beta-ZrSi (Cmcm) by DFT-r2SCAN → formation energy -0.98 eV per atom; vs experiment: ZrSi (phase not stated): formation enthalpy -155 kJ/mol (298 K)
MnP-type PdGe by DFT-PBEsol → density 9.39 g/cc, DOS(E$_F$) 0.26 per eV per atom
TaNbMoP$_3$ (No. 156) by DFT-PBEsol → length of lattice vector a 3.260 Å, c-axis lattice parameter 9.805 Å, density 8.517 g/cc, mean NN distance 2.482 Å
BeMnSiTe4 (I-4) by r2SCAN+rVV10 → shear modulus of elasticity 18 GPa, elastic modulus 46 GPa
Ho$_3$ScNb$_4$C$_8$ (No. 166) by DFT-r2SCAN → density 8.19 g/cc, energy relative to competing phases 16 meV/atom, DOS(E$_F$) 0.14 per eV per atom
PtCoO$_2$ (No. 166), +4.5% (0001) biaxial strain by DFT-PBEsol (remark: doubtful) → density of states within about 0.2 eV of the Fermi energy 0.126 states/eV per atom, bare c-axis plasma frequency ω$_p$,c 0.041 eV, direction-averaged ρλ 22.92 10⁻¹⁶ Ω m², c-axis resistivity scaling figure of merit (ρ$_{0λ}$) 266500 10⁻¹⁶ Ω m²
Y2MgH2 (I4/mmm) by DFT-r2SCAN → mean atomic volume 18.2 Å³/atom
orthorhombic CuS (No. 63) by DFT-PBE → density 4.62 g/cc, energy relative to competing phases -25 meV/atom, cohesive energy 3.49 eV per atom, DOS(E$_F$) 0.30 per eV per atom; vs experiment: CuS (P63/mmc): cohesive energy 3.46 eV per atom (heats of formation); CuS (covellite, P63/mmc): density 4.64 g/cm³ (294.35 K, natural mineral)
WVC$_2$ (No. 164) by MACE-MPA-0 (machine-learned potential) → softest optical mode frequency at q = 0 (negative if unstable) 148.3 cm^-1
(SOF$_3$)(BF$_4$) (No. 160) by r2SCAN+D4 → density 2.52 g/cc, energy relative to competing phases 91 meV/atom
YPt2 (Fd-3m) by DFT-r2SCAN → density of states within about 0.2 eV of the Fermi energy 0.503 states/eV per atom
TcRe$_{2}$B (Cmcm) by DFT-r2SCAN → mean atomic volume 12.2 Å³/atom
LiVN$_2$ (No. 33) by DFT-r2SCAN → density 3.18 g/cc, cohesive energy 4.97 eV per atom
K$_2$Mn$_2$CrS$_4$ (No. 72), transition: Néel by PBE force theorem, mean field → mean-field Néel temperature from the magnetic force theorem 1459 K
KH$_4$BO$_4$ (No. 82) by DFT-r2SCAN → density 2.02 g/cc, energy relative to competing phases 8 meV/atom, cohesive energy 4.41 eV per atom
Ti$_4$Pd$_3$Si$_4$ (No. 6) by DFT-r2SCAN → root mean square Fermi velocity 1.59 10⁵ m/s
L11 PtAg (R-3m) by revPBE → density of states within about 0.2 eV of the Fermi energy 0.436 states/eV per atom, avg. Fermi velocity v$_F$ 8.027 10⁵ m/s
4H-SnSe2 (P63mc), sheet, 2 layers by PBE+D3(BJ) → cleaving energy 0.37 J/m²
hexagonal WC (No. 187), +1% (0001) biaxial strain by DFT-r2SCAN → c-axis resistivity scaling figure of merit (ρ$_{0λ}$) 34.12 10⁻¹⁶ Ω m², E$_{strained}$ − E$_{unstrained}$ 5.884 meV/atom, average in-plane stress (tensile positive) 8.866 GPa
Pb$_2$CrO$_5$ (No. 12) by DFT-PBE → mean atomic volume 17.2 Å³/atom; vs experiment: volume 16.09 Å³/atom (diffraction)
Ag2HgF4 (Pbam) by r2SCAN+rVV10 → density 7.94 g/cc, cohesive energy 2.86 eV per atom, DOS(E$_F$) 0.042 per eV per atom
Zn(SeCN)$_2$ (No. 19) by DFT-r2SCAN → r2SCAN-calculated ε$_{inf}$ 3.06
Sm-type Li by vdW-DF-cx → mean atomic volume 20.9 Å³/atom; vs experiment: volume 21.06 Å³/atom (20 K, diffraction)
Na2C2O4 (P21/c) by r2SCAN+rVV10 → mean atomic volume 11.4 Å³/atom; vs experiment: volume 11.71 Å³/atom (140 K, diffraction)
ordered W$_{0.25}$Mo$_{0.75}$O$_2$ (No. 1) by DFT-HSE06 → theoretical band-gap energy 0.00 eV
NaFeIr2O8 (P2/c) by r2SCAN+U → density 7.08 g/cc
LaRhPtGa3 (P-6m2) by DFT-PBE → formation energy -0.75 eV per atom
CsAu$_2$Bi (No. 129) by r2SCAN+rVV10 → density 8.95 g/cc, energy relative to competing phases 122 meV/atom, cohesive energy 2.94 eV per atom
YGaSe2 (R-3m) by r2SCAN+rVV10 → net spin moment 0.00 μB/atom
LiBeBO$_3$ (No. 176) by DFT-r2SCAN → formation energy -2.64 eV per atom
CaCoNi$_3$B (No. 191) by DFT-r2SCAN → density 6.32 g/cc, energy relative to competing phases 51 meV/atom, cohesive energy 4.71 eV per atom, DOS(E$_F$) 0.42 per eV per atom
ScHfAl3C4 (P63mc) by r2SCAN, at 300 K with vibrations → mean atomic volume at T = 300 K (r²SCAN, lattice vibrations included) 11.95 Å³/atom